According to r2SCAN+U, CoTa2O6 (P42/mnm, #136) has a theoretical minimum vertical gap between the valence and conduction bands of 3.17 eV. In the lab, CoTa2O6 (P42/mnm) shows a band gap of 3.22 eV (trirutile, powder, UV-Vis diffuse reflectance).
According to HSE06, PdSe (P42/mbc) has a theoretical minimum vertical gap between the valence and conduction bands of 0.99 eV and a theoretical electronic band gap Eg with SOC included of 0.89 eV. In experiments on PdSe (B34, P42/m), the band gap is 0.2 eV (polycrystal, thermal gap, n-type).
According to r2SCAN+rVV10, BrF (P212121, #19) has a theoretical minimum vertical gap between the valence and conduction bands of 2.38 eV.
According to r2SCAN+rVV10, Tl2AgNbSe4 (Fddd, #70) has a theoretical minimum vertical gap between the valence and conduction bands of 1.73 eV and a theoretical electronic band gap Eg with SOC included of 1.63 eV.
At the HSE06 level, SrLa2PtO6 (P21/c, #14) shows a theoretical minimum vertical gap between the valence and conduction bands of 3.94 eV, a theoretical electronic band gap Eg with SOC included of 3.78 eV and a theoretical direct gap Eg,dir with spin-orbit coupling included of 3.84 eV.
According to HSE06, K2HgZnBr6 (R3, #146) has a theoretical minimum vertical gap between the valence and conduction bands of 3.23 eV, a theoretical electronic band gap Eg with SOC included of 3.10 eV and a theoretical direct gap Eg,dir with spin-orbit coupling included of 3.10 eV.
According to HSE06, ordered Cd0.25Zn0.75Sb2 (C2, #5) has a theoretical minimum vertical gap between the valence and conduction bands of 1.17 eV.
According to r2SCAN+U, V2B2O5 (P21/c, #14) has a theoretical minimum vertical gap between the valence and conduction bands of 2.75 eV.
At the r2SCAN+rVV10 level, Sc2Ge2Te5 (C2/m, #12) shows a theoretical minimum vertical gap between the valence and conduction bands of 0.56 eV.
According to HSE06, TlCoCl3 (Pbca) has a theoretical minimum vertical gap between the valence and conduction bands of 4.18 eV and a theoretical electronic band gap Eg with SOC included of 4.15 eV.
According to HSE06, BaAg2Pa2S7 (I4/mmm, #139) has a theoretical minimum vertical gap between the valence and conduction bands of 1.23 eV, a theoretical electronic band gap Eg with SOC included of 0.84 eV and a theoretical direct gap Eg,dir with spin-orbit coupling included of 1.00 eV.
According to r2SCAN, Na3Tm2ScSe6 (C2/m, #12) (remark: 4f levels left out) has a theoretical minimum vertical gap between the valence and conduction bands of 2.55 eV.